DFT results

Within r2SCAN+rVV10, Pb2PdBr6 (P21/c) is found to have a constant-volume heat capacity at 50 K of 129.6 J/(mol K), a constant-volume heat capacity at 100 K of 186.3 J/(mol K), a constant-volume heat capacity at 200 K of 213.3 J/(mol K), a constant-volume heat capacity at 298 K of 218.7 J/(mol K), a constant-volume heat capacity at 600 K of 223.2 J/(mol K) and a constant-volume heat capacity at 1000 K of 224.1 J/(mol K).

Within r2SCAN, As4PSc5 (I4/m, no. 87) is found to have an energy above the convex hull of 4 meV per atom, an atomisation energy per atom of 5.11 eV atom⁻¹, an electronic DOS g(EF) of 0.11 per eV per atom, a bare linear specific-heat coefficient γb of 2.5 mJ/(mol K²) and a ρ_calc of 4.57 g/cm³.

Within r2SCAN, Mg3ZnGa3 (C2/m) is found to have an energy above the convex hull of 26 meV per atom, an atomisation energy per atom of 2.30 eV atom⁻¹, an electronic DOS g(EF) of 0.28 per eV per atom, a bare linear specific-heat coefficient γb of 4.62 mJ/(mol K²) and a ρ_calc of 4.36 g/cm³.

NbPdRu2 (P4/mmm, no. 123) was studied in r2SCAN, where its energy above the convex hull equals 46 meV per atom, its atomisation energy per atom equals 6.01 eV atom⁻¹, its electronic DOS g(EF) equals 0.70 per eV per atom, its bare linear specific-heat coefficient γb equals 6.64 mJ/(mol K²) and its ρ_calc equals 11.37 g/cm³.

Within PBEsol+DMFT, C3S2Ti6 (C2/m, no. 12) (+2% biaxial strain in the (100) plane, other dimensions held) is found to have a γel of 13.35 mJ/(mol K²).

Within PBEsol+DMFT, SrNi2As2 (P-3m1) is found to have a γel of 8.615 mJ/(mol K²). Measurements on SrNi2As2 (I4/mmm) find a Sommerfeld coefficient of 8.7 mJ/(mol K²) (from 0.7 to 3 K, from the heat capacity, on a single crystal).

Ni2SbTe2 (P63/mmc, no. 194) was studied in r2SCAN+rVV10, where its phonon entropy at 50 K equals 22.0 J/(mol K), its phonon entropy at 100 K equals 67.0 J/(mol K), its phonon entropy at 200 K equals 137.5 J/(mol K), its phonon entropy at 298 K equals 183.5 J/(mol K), its phonon entropy at 600 K equals 268.5 J/(mol K) and its phonon entropy at 1000 K equals 332.0 J/(mol K).

Within r2SCAN+U, C2O6V (P21/c, no. 14) is found to have a constant-volume heat capacity at 50 K of 17.1 J/(mol K), a constant-volume heat capacity at 100 K of 50.4 J/(mol K), a constant-volume heat capacity at 200 K of 99.0 J/(mol K), a constant-volume heat capacity at 298 K of 130.5 J/(mol K), a constant-volume heat capacity at 600 K of 181.8 J/(mol K) and a constant-volume heat capacity at 1000 K of 205.2 J/(mol K).

Cu2MgTe4V (I-42m, no. 121) was studied in PBEsol+DMFT, where its γel equals 58.192 mJ/(mol K²).

Within r2SCAN, Ba3CuZn3 (C2/m, no. 12) is found to have an energy above the convex hull of 47 meV per atom, an atomisation energy per atom of 2.19 eV atom⁻¹, an electronic DOS g(EF) of 0.68 per eV per atom, a bare linear specific-heat coefficient γb of 11.20 mJ/(mol K²) and a ρ_calc of 5.18 g/cm³.

Within a learned potential, harmonic, at constant volume, on a structure that the potential relaxed and DFT didn't, CuF4NO (Cc, no. 9) is found to have a harmonic heat capacity at 298 K by a learned potential of 138.6 J/(mol K).

Within r2SCAN, Bi2InP2Pd7 (I4/mmm, no. 139) is found to have an energy above the convex hull of 65 meV per atom, an atomisation energy per atom of 3.96 eV atom⁻¹, an electronic DOS g(EF) of 0.29 per eV per atom, a bare linear specific-heat coefficient γb of 8.3 mJ/(mol K²), a ρ_calc of 9.70 g/cm³ and a formation energy with SOC of -0.410 eV atom⁻¹.

SrCaTiNbO6 (F-43m) was studied in r2SCAN+U, where its energy above the convex hull equals 53 meV per atom, its electronic DOS g(EF) equals 0.22 per eV per atom, its bare linear specific-heat coefficient γb equals 5.1 mJ/(mol K²) and its ρ_calc equals 4.90 g/cm³.

Within r2SCAN, Ba2Ge4Mg3Zn (P-4m2, no. 115) is found to have an energy above the convex hull of 51 meV per atom, an atomisation energy per atom of 3.10 eV atom⁻¹, an electronic DOS g(EF) of 0.21 per eV per atom, a bare linear specific-heat coefficient γb of 5.1 mJ/(mol K²) and a ρ_calc of 4.89 g/cm³.

Within r2SCAN, CuFeRh2 (P4/mmm, no. 123) is found to have an energy above the convex hull of 44 meV per atom, an atomisation energy per atom of 4.95 eV atom⁻¹, an electronic DOS g(EF) of 0.73 per eV per atom, a bare linear specific-heat coefficient γb of 6.92 mJ/(mol K²) and a ρ_calc of 10.35 g/cm³.

Within r2SCAN, CoGa3Ge2Sc3 (P-62m, no. 189) is found to have an energy above the convex hull of 0.0 meV per atom, an atomisation energy per atom of 4.38 eV atom⁻¹, an electronic DOS g(EF) of 0.26 per eV per atom, a bare linear specific-heat coefficient γb of 5.58 mJ/(mol K²) and a ρ_calc of 6.08 g/cm³.

Within r2SCAN+DMFT at 600 K with a fixed double counting, D022 Al3Ti is found to have a percentage of magnetic-ion-derived states at the poorer edge of the DMFT gap Eg, reported as 0 if Eg is zero or set by a wide band of 0.00 % and an electronic heat capacity coefficient by DMFT of 4.08 mJ/(mol K²).

Al5Ni2Ti (I4/mmm, no. 139) was studied in r2SCAN, where its energy above the convex hull equals 4 meV per atom, its atomisation energy per atom equals 4.57 eV atom⁻¹, its electronic DOS g(EF) equals 0.29 per eV per atom, its bare linear specific-heat coefficient γb equals 5.44 mJ/(mol K²) and its ρ_calc equals 4.56 g/cm³.

InSnTi6 (P-6m2, no. 187) was studied in PBEsol+DMFT, where its γel equals 18.304 mJ/(mol K²).

O4ScV (Cmcm, no. 63) was studied in r2SCAN, where its constant-volume heat capacity at 50 K equals 12.6 J/(mol K), its constant-volume heat capacity at 100 K equals 42.0 J/(mol K), its constant-volume heat capacity at 200 K equals 85.8 J/(mol K), its constant-volume heat capacity at 298 K equals 108.6 J/(mol K), its constant-volume heat capacity at 600 K equals 135.6 J/(mol K) and its constant-volume heat capacity at 1000 K equals 144.0 J/(mol K).

C3Ga2Zr5 (R-3m, no. 166) (element: Ga) was studied in r2SCAN, harmonic, at constant volume, where its isochoric heat capacity at 298 K from r2SCAN harmonic lattice dynamics equals 207 J/(mol K).

Ta4Ti3W2 (P-1, no. 2) was studied in r2SCAN, where its energy above the convex hull equals 48 meV per atom, its atomisation energy per atom equals 6.87 eV atom⁻¹, its electronic DOS g(EF) equals 1.10 per eV per atom, its bare linear specific-heat coefficient γb equals 23.40 mJ/(mol K²), its ρ_calc equals 13.3 g/cm³ and its formation energy with SOC equals -0.004 eV atom⁻¹.

Ba2GaNbO6 (Fm-3m) was studied in r2SCAN, where its phonon entropy at 50 K equals 13 J/(mol K), its phonon entropy at 100 K equals 54 J/(mol K), its phonon entropy at 200 K equals 145 J/(mol K), its phonon entropy at 298 K equals 219 J/(mol K), its phonon entropy at 600 K equals 374 J/(mol K) and its phonon entropy at 1000 K equals 497 J/(mol K).

Pd14PtZn (P4/mmm, no. 123) was studied in r2SCAN, where its energy above the convex hull equals 3 meV per atom, its atomisation energy per atom equals 4.13 eV atom⁻¹, its electronic DOS g(EF) equals 1.19 per eV per atom, its bare linear specific-heat coefficient γb equals 44.8 mJ/(mol K²), its ρ_calc equals 12.22 g/cm³ and its formation energy with SOC equals -0.099 eV atom⁻¹.

Within r2SCAN, NiPt2O6 (P-31m) is found to have an energy above the convex hull of 114 meV per atom, an atomisation energy per atom of 4.27 eV atom⁻¹, an electronic DOS g(EF) of 0.50 per eV per atom, a bare linear specific-heat coefficient γb of 10.62 mJ/(mol K²), a ρ_calc of 9.54 g/cm³ and a formation energy with SOC of -0.625 eV atom⁻¹.

Sn2Sr (R-3m, no. 166) was studied in r2SCAN, where its energy above the convex hull equals 0.0 meV per atom, its atomisation energy per atom equals 3.37 eV atom⁻¹, its electronic DOS g(EF) equals 0.13 per eV per atom, its bare linear specific-heat coefficient γb equals 0.96 mJ/(mol K²), its ρ_calc equals 5.20 g/cm³ and its formation energy with SOC equals -0.602 eV atom⁻¹.

Co4Hf3Zn (R-3m, no. 166) was studied in PBEsol+DMFT, where its γel equals 39.240 mJ/(mol K²).

Within r2SCAN, CrLi3S8U3 (R-3m, no. 166) is found to have an energy above the convex hull of 53 meV per atom, an atomisation energy per atom of 4.84 eV atom⁻¹, an electronic DOS g(EF) of 0.20 per eV per atom, a bare linear specific-heat coefficient γb of 7.0 mJ/(mol K²), a ρ_calc of 5.40 g/cm³ and a formation energy with SOC of -1.613 eV atom⁻¹.

Within r2SCAN, Rh7Sn6Zr4 (Im-3m, no. 229) is found to have an energy above the convex hull of 92 meV per atom, an atomisation energy per atom of 5.42 eV atom⁻¹, an electronic DOS g(EF) of 0.43 per eV per atom, a bare linear specific-heat coefficient γb of 17.2 mJ/(mol K²), a ρ_calc of 9.59 g/cm³ and a formation energy with SOC of -0.693 eV atom⁻¹.

Within r2SCAN, EuS6Y3 (P21/m, no. 11) is found to have an energy above the convex hull of 34 meV per atom, an atomisation energy per atom of 5.52 eV atom⁻¹, an electronic DOS g(EF) of 0.54 per eV per atom, a bare linear specific-heat coefficient γb of 12.6 mJ/(mol K²) and a ρ_calc of 4.27 g/cm³.

Within r2SCAN, Pt7Rh (Fm-3m, no. 225) is found to have an energy above the convex hull of 9 meV per atom, an atomisation energy per atom of 5.65 eV atom⁻¹, an electronic DOS g(EF) of 1.40 per eV per atom, a bare linear specific-heat coefficient γb of 26.32 mJ/(mol K²), a ρ_calc of 20.13 g/cm³ and an atomisation energy per atom including spin-orbit effects of 5.16 eV atom⁻¹.

Within PBEsol+DMFT, AuPd2W (R-3m, no. 166) is found to have a γel of 7.384 mJ/(mol K²).